Within DFT-LDA, orthorhombic Al3BSb4 [Amm2] is found to have a volume of 26 Å³/atom.

Within PET-OMat-S (machine-learned potential), A-type La2O3 (-1% biaxial strain in the (11-20) plane) is found to have a volume of 16 Å³/atom. When unstrained La2O3 (Ia-3) is measured, the volume is 18.62 Å³/atom (diffraction).

Within DFT (r2SCAN), hexagonal Ga3Rh2RuSc3 [P-62m] is found to have a volume of 17 Å³/atom.

tetragonal AgSrPoF [P4/nmm] was studied in DFT (r2SCAN), where its volume equals 24 Å³/atom.

Within PBEsol+D3, monoclinic Al2InAs2P [Pm] is found to have a volume of 23 Å³/atom.

Within GFN1-xTB (tight binding), rhombohedral Bi2Se3 (+2.4% uniaxial strain along [11-20]) is found to have a volume of 26 Å³/atom. Measurements on unstrained Bi2Se3 (R-3m) find a volume of 28.38 Å³/atom (diffraction).

trigonal Sr9Tl5LiO12 [P31m] was studied in r2SCAN+rVV10, where its volume equals 19 Å³/atom.

orthorhombic ZnCdMg2Se4 [Amm2] was studied in AM05, where its volume equals 26 Å³/atom.

Within DFT (r2SCAN), tetragonal Al2CuTc [P4/mmm] is found to have a volume of 13 Å³/atom.

Within MS-B86bl, orthorhombic WP2 [Cmc21] (+1% biaxial strain in the (001) plane) is found to have a volume of 15 Å³/atom. When unstrained WP2 (Cmc21) is measured, the volume is 14.64 Å³/atom (diffraction).

monoclinic Al4CuRh [C2/m] was studied in DFT (PBEsol), where its volume equals 14 Å³/atom.

rhombohedral InAg4P10 [R3m] was studied in DFT (r2SCAN), where its volume equals 20 Å³/atom.

orthorhombic Zn4Au5Pd [Cmmm] was studied in DFT (r2SCAN), where its volume equals 16 Å³/atom.

Within r2SCAN+U+rVV10, trigonal Mn2CaI6 [P-31m] is found to have a volume of 36 Å³/atom.

K2Mo2O7 [P-1] was studied in r2SCAN+rVV10, where its volume equals 15 Å³/atom. Measurements on it find a volume of 15.79 Å³/atom (diffraction).

orthorhombic FeSe2 (+2% biaxial strain in the (010) plane) was studied in DFT (PBEsol), where its volume equals 16 Å³/atom. When unstrained FeSe2 (Pnnm) is measured, the volume is 16.52 Å³/atom (198 K, diffraction).

Within DFT (r2SCAN), Ti4Mn3Pt [Pmmm] is found to have a volume of 14 Å³/atom.

rhombohedral Zn3Hg2S2Se3 [R3m] was studied in DFT (r2SCAN), where its volume equals 24 Å³/atom.

Within DFT (r2SCAN), monoclinic Zn5Pd5Mg2 [C2/m] is found to have a volume of 15 Å³/atom.

monoclinic In2YK3O6 [C2/m] was studied in DFT (r2SCAN), where its volume equals 15 Å³/atom.

Within r2SCAN+rVV10, tetragonal InCs4SbCl12 [P4/mmm] is found to have a volume of 30 Å³/atom.

Within DFT (r2SCAN), HgZn4S5 [I-4] is found to have a volume of 21 Å³/atom.

CO2 [R-3m] was studied in r2SCAN+D3(BJ) (remark: doubtful: two programs disagree under rVV10), where its volume equals 14 Å³/atom. Measurements on CO2 (Pa-3) find a volume of 14.82 Å³/atom (150 K, diffraction).

Within r2SCAN+rVV10, CsK2SiF7 [P4/mbm] is found to have a volume of 15 Å³/atom.